{"formula": "InGaO3", "sg": "R3m", "xc": "HSE06", "formation energy [eV/atom]": -1.78}
{"formula": "NaBaBr₃", "sg": "Pnma", "case": "temperature: 300", "xc": "r²SCAN", "share of the heat-carrying phonons' scattering that is by four-phonon collisions at 300 K by the Boltzmann equation in r2SCAN [%]": 26, "free path beyond which half of the heat is carried at 300 K by the Boltzmann equation in r2SCAN [nm]": 2.5}
{"formula": "CdInGaS₄", "sg": "R3m", "xc": "a calculation of effective masses (r2SCAN on HSE06+D3's structure, without spin-orbit coupling)", "hole mass in the lightest direction [mₑ]": 1.27, "holes' distance to the next band at their edge [eV]": 0.00, "electrons' least distance to the next band, among the states near their edge [eV]": 0.89, "holes' least distance to the next band, among the states near their edge [eV]": 0.00}
{"formula": "Pt2TeCl2", "sg": "Imm2", "xc": "rev-vdW-DF2", "magnetic moment [μB/atom]": 0.00}
{"formula": "PuCr₂B₆", "sg": "Immm", "xc": "PBEsol, quasi-harmonic to first order", "mean linear thermal expansion at 300 K by PBEsol [10⁻⁶/K]": 5.4, "mean linear thermal expansion from 300 to 1000 K by PBEsol [10⁻⁶/K]": 7.4, "mean Grüneisen parameter at 300 K by PBEsol": 1.30, "thermal pressure coefficient at 300 K by PBEsol [MPa/K]": 3.92}
{"formula": "CsLiMg₂Bi₂", "sg": "P4/nmm", "xc": "HSE06 with spin-orbit coupling", "band gap with spin-orbit coupling in HSE06 [eV]": 0.67, "spin splitting at the valence edge in HSE06 [meV]": 0.000, "Rashba coefficient of the valence edge in HSE06 [eV Å]": 0.00, "spin splitting at the conduction edge in HSE06 [meV]": 0.000, "Rashba coefficient of the conduction edge in HSE06 [eV Å]": 0.00, "valley splitting of the valence edge in HSE06 [meV]": 0.000}
{"formula": "Ba₃TaAs₅", "sg": "P6₃/m", "xc": "r²SCAN", "volume [Å³/atom]": 28.1}
{"formula": "Li₂GeO₃", "sg": "Cmc2₁", "case": "(110) face, film 14.3 angstroms in thickness", "experimental value": "bulk Li2GeO3 (Cmc21): optical gap 6.0 eV", "xc": "GGA-PBEsol", "calculated smallest direct gap [eV]": 3.431}
{"formula": "rutile SnO₂", "sg": "P4₂/mnm", "case": "+3% biaxial strain parallel to (001)", "experimental value": "unstrained SnO2 (rutile, P42/mnm): highest zone-centre phonon 776 cm⁻¹ (B2g Raman)", "xc": "GGA-PBEsol", "remark": "without LO-TO splitting", "highest zone-center phonon [cm-1]": 684}
{"formula": "Sr₅Mg₁₃N₁₂", "sg": "P6̄2m", "case": "spin polarization neglected", "xc": "r2SCAN+rVV10", "formation energy [eV/atom]": -0.86}
{"formula": "TaRhAl₂", "sg": "P4/mmm", "case": "at the lattice parameters of TaRhCo₂", "xc": "GGA-PBEsol", "remark": "without LO-TO splitting", "highest zone-center phonon [cm-1]": 472}
{"formula": "double perovskite Ba₂InNbO₆", "xc": "HSE06", "magnetic moment [μB/atom]": 0.00}
{"formula": "TlAlMo₂O₈", "sg": "P3̄m1", "xc": "r²SCAN", "static dielectric constant": 9.3}
{"formula": "In3GaSe4", "sg": "P3m1", "case": "+1.8% shear strain between [1-100] and [0001]", "xc": "HSE06@PBE", "calculated band gap [eV]": 0.95}
{"formula": "zinc-blende AlAs", "sg": "F-43m", "case": "-0.75% biaxial strain in the (110) plane", "experimental value": "unstrained AlAs (zinc blende, F-43m): highest zone-centre phonon 363 cm⁻¹ (Raman)", "xc": "r2SCAN+D3(BJ)", "remark": "without LO-TO splitting", "highest zone-center phonon [cm-1]": 370}
{"formula": "CsCaTaO4", "sg": "P21/m", "xc": "r²SCAN", "volume [Å³/atom]": 16.1}